When Mo (space group Im-3m) (-0.5% uniaxial strain along [110]) is calculated with DFT (LDA), the volume is 15.1 A^3/atom. In the lab, unstrained Mo (Im-3m) shows a volume of 15.57 Å³/atom (diffraction).